Calculated properties

Q: What does r2SCAN+rVV10 give for TlTeF5 (space group Pnma)?
A: The net spin moment is 0.00 μB per atom.

Experimentally, LaRuSi3 (I4mm) has a band gap of 0 eV (a metal, no gap).
Task: estimate the DFT-LDA result for LaRuSi3 (space group I4mm).
Answer: calculated bandgap 0.00 eV

Task: estimate the DD-RSH-CAM with spin-orbit coupling result for tetragonal Bi₂MgO₄ (bismuth magnesium oxide) (space group P4₂/mbc).
Answer: calculated bandgap 4.05 eV

Q: What does r2SCAN+rVV10 with HSE06 band edges give for a vacant Te site in monoclinic AgInSTe (space group Cc) (optimal growth conditions for forming the defect)?
A: The formation energy with the Fermi level at midgap is 1.64 eV.

Measurements on MnAlGe (P4/nmm) find a volume of 15.15 Å³/atom (diffraction).
Task: estimate the DFT (r2SCAN) result for orthorhombic MnAlGe (manganese aluminum germanide) (space group Pnma).
Answer: average volume per atom 14.5 Å³/atom

Q: What does r2SCAN+rVV10 with HSE06 band edges give for CuInTe₂(110) grown on CuBSe₂(110)?
A: The valence band offset ΔEv (positive if lower in the substrate) is 0.79 eV and the conduction band offset ΔEc (positive if lower in the substrate) is -0.72 eV.

Task: estimate the DFT (r2SCAN) result for tetragonal La₂ThRe₂N₆ (lanthanum thorium rhenium nitride) (space group I4/mmm).
Answer: interband ε2 at 0.5 eV 15, interband ε2 at 0.75 eV 7.6, interband ε2 at 1 eV 5.8, interband ε2 at 1.25 eV 7.8, interband ε2 at 1.5 eV 11 and interband ε2 at 2 eV 4.4

Task: estimate the DFT (r2SCAN) result for MgTe3O8 (space group C2/c).
Answer: calculated bandgap 2.78 eV

Task: estimate the r2SCAN+rVV10 result for Cs3RhCl6 (space group C2/m).
Answer: calculated bandgap 2.25 eV

Q: What does DFT (r2SCAN) give for monoclinic La₆Cu₆O₁₇ (lanthanum copper oxide) (space group C2/m)?
A: The net spin moment is 0.00 μB per atom.

Task: estimate the hybrid DFT (HSE06) result for rhombohedral AuIrS₂ (gold iridium sulfide) (space group R3̄m).
Answer: calculated bandgap 2.08 eV

Task: estimate the r2SCAN+SOC result for monoclinic BiInS₂ (bismuth indium sulfide) (space group C2/m) (remark: The undoped crystal's own electrons and holes change the coefficient by 10 μV/K or more up to 10²⁰ per cm³ at 300 K, up to 10²⁰ at 600 K and up to 10²⁰ at 900 K, and the second set's often at heavier doping and lower temperature too. Those values hang on the overlap, and on giving electrons and holes the same relaxation time. r2SCAN can close a real gap. HSE06 gives these bands no gap).
Answer: undoped Seebeck coefficient along the third-best conducting direction at room temperature -16 uV/K, undoped Seebeck coefficient along the third-best conducting direction at 600 K -66 uV/K and undoped Seebeck coefficient along the third-best conducting direction at 900 K -121 uV/K

Q: What does DFT (r2SCAN) give for tetragonal NiRu₄Ir₄ intermetallic (space group I4/mmm)?
A: The mean atoms-in-molecules (AIM) basin volume for Ni is 10.3 Å³, the mean atoms-in-molecules (AIM) basin volume for Ru is 12.7 Å³ and the mean atoms-in-molecules (AIM) basin volume for Ir is 15.2 Å³.

Task: estimate the DFT (PBEsol) result for orthorhombic Ag₂HgS₂Se₂Si (space group Fmm2).
Answer: lowest ω_opt(Γ) (< 0 if imaginary) 14.13 1/cm

Q: What does MACE-MPA-0 (machine-learned potential) give for Y4FeRuCo2 (space group Pm) (+0.75% biaxial strain in the (010) plane)?
A: The average volume per atom is 21.4 Å³/atom.

Task: estimate the DFT (r2SCAN) result for orthorhombic perovskite BiInO₃ (space group Pna2₁).
Answer: compliance coefficient S11 (0 K) 8.90 1/TPa, compliance coefficient S22 (0 K) 7.55 1/TPa, compliance coefficient S33 (0 K) 14.8 1/TPa, compliance coefficient S12 (0 K) -2.65 1/TPa, compliance coefficient S13 (0 K) -5.61 1/TPa and compliance coefficient S23 (0 K) -2.23 1/TPa

Q: What does DFT (r2SCAN) give for Pt2CuAu6 (space group C2/m)?
A: The DOS at the Fermi level is 0.35 per eV per atom.

Q: What does r2SCAN+rVV10 give for BaCa2GeBr8 (space group P2/m)?
A: The conduction-band effective mass along the [101̄] axis is 0.32 m_0 and the me* at 2° from [101] is 4.0 m_0.

Task: estimate the DFT (r2SCAN) result for YbCuPb (space group P63/mmc).
Answer: CIE L* 78, color coordinate a* -1, b* value 4 and CIELAB chroma C* 5

Q: What does r2SCAN+rVV10 shifted to the HSE06 gap give for C7H8BBrO3 (space group P-1)?
A: The RI at 589 nm (vibration direction 31° from b) is 1.52, the refractive index n at 32° from [100] (λ = 589 nm) is 1.84 and the RI at 589 nm (44° from the c axis) is 1.96.

Q: What does r2SCAN+rVV10 shifted to the HSE06 gap give for monoclinic Rb₂Nd₂HfS₆ (rubidium neodymium hafnium sulfide) (space group C2/m)?
A: The zero-frequency electronic refractive index is 2.21, the electronic contribution to the dielectric constant is 4.87, the n(589 nm) is 2.34, the birefringence in the long-wavelength limit is 0.164, the birefringence at 589 nm is 0.216 and the Abbe's number is 12.

Q: What does r2SCANh give for PbCu16Mg8Si7Se24S8 (space group Cm)?
A: The calculated bandgap is 1.16 eV.

Q: What does DFT (r2SCAN) give for orthorhombic SrAg₁₀Al₂ intermetallic (space group Fmmm)?
A: The shear modulus is 25.7 GPa, the Young modulus is 70.1 GPa, the Poisson ratio is 0.36, the D_calc is 8.29 g/cm³, the K is 84.6 GPa and the A^U is 0.96.

Q: What does DFT (r2SCAN) give for tetragonal MoPt₁₂Cu₃ intermetallic (space group P4/mmm)?
A: The DOS at the Fermi level is 0.83 per eV per atom.